First-principles data

Task: estimate the Boltzmann equation in PET-MAD, on a structure that the potential relaxed and DFT didn't result for cubic CaCu$_{3}$O$_{4}$ (calcium copper oxide) (space group Pm$\bar{3}$n) (temperature: 300).
Answer: direction-averaged lattice thermal conductivity at 300 K from the phonon BTE with a machine-learning interatomic potential 11.55 W m⁻¹ K⁻¹, κ$_{L}$ along the highest-κ$_{L}$ direction (BTE, MLIP, 300 K) 11.55 W m⁻¹ K⁻¹, lattice thermal conductivity along the least conductive direction at 300 K (BTE, machine-learned potential) 11.55 W m⁻¹ K⁻¹, κ$_{L}$,max/κ$_{L}$,min at 300 K (MLIP, BTE) 1.00, κ$_{L}$,avg (300 K, isotopically pure, BTE, MLIP) 11.77 W m⁻¹ K⁻¹ and mode-averaged relative phonon linewidth ⟨Γ/ω⟩ (MLFF + BTE, 300 K) 1.30 %

Task: estimate the Boltzmann equation in PET-MAD, on a structure that the potential relaxed and DFT didn't result for tetragonal ordered InSb$_{0.5}$P$_{0.5}$ (space group I$\bar{4}$2d) (temperature: 300).
Answer: direction-averaged lattice thermal conductivity at 300 K from the phonon BTE with a machine-learning interatomic potential 12.56 W m⁻¹ K⁻¹, κ$_{L}$ along the highest-κ$_{L}$ direction (BTE, MLIP, 300 K) 12.67 W m⁻¹ K⁻¹, lattice thermal conductivity along the least conductive direction at 300 K (BTE, machine-learned potential) 12.34 W m⁻¹ K⁻¹, κ$_{L}$,max/κ$_{L}$,min at 300 K (MLIP, BTE) 1.03, κ$_{L}$,avg (300 K, isotopically pure, BTE, MLIP) 12.61 W m⁻¹ K⁻¹ and mode-averaged relative phonon linewidth ⟨Γ/ω⟩ (MLFF + BTE, 300 K) 0.62 %

Task: estimate the Boltzmann equation in PET-MAD, on a structure that the potential relaxed and DFT didn't result for Y2Si2O7 (space group P21/c) (temperature: 300).
Answer: direction-averaged lattice thermal conductivity at 300 K from the phonon BTE with a machine-learning interatomic potential 6.00 W m⁻¹ K⁻¹, κ$_{L}$ along the highest-κ$_{L}$ direction (BTE, MLIP, 300 K) 6.84 W m⁻¹ K⁻¹, lattice thermal conductivity along the least conductive direction at 300 K (BTE, machine-learned potential) 5.51 W m⁻¹ K⁻¹, κ$_{L}$,max/κ$_{L}$,min at 300 K (MLIP, BTE) 1.24, κ$_{L}$,avg (300 K, isotopically pure, BTE, MLIP) 6.00 W m⁻¹ K⁻¹ and mode-averaged relative phonon linewidth ⟨Γ/ω⟩ (MLFF + BTE, 300 K) 1.72 %
When Y2Si2O7 (C2/m) is measured, the thermal conductivity is 6.3 W/(m K) (polycrystal, 295 K, steady-state thermoreflectance).